{"formula": "chalcopyrite zinc germanium phosphide", "xc": "PET-MAD, harmonic, on a structure that the potential relaxed and DFT didn't", "remark": "without LO-TO splitting", "top optical phonon [cm-1]": 371, "measured": "highest zone-centre phonon = 399 cm⁻¹ (optical phonon spectroscopy)"}
{"formula": "C18H19NO", "sg": "P-1", "xc": "r²SCAN+rVV10", "field gradient Vzz (O) [×10²¹ V/m²]": 20.2, "field gradient's asymmetry (O)": 0.66, "quadrupole coupling size (O) [MHz]": 12.5, "highest NQR line (O) [MHz]": 3.51, "field gradient Vzz (N) [×10²¹ V/m²]": -10.3, "field gradient's asymmetry (N)": 0.77}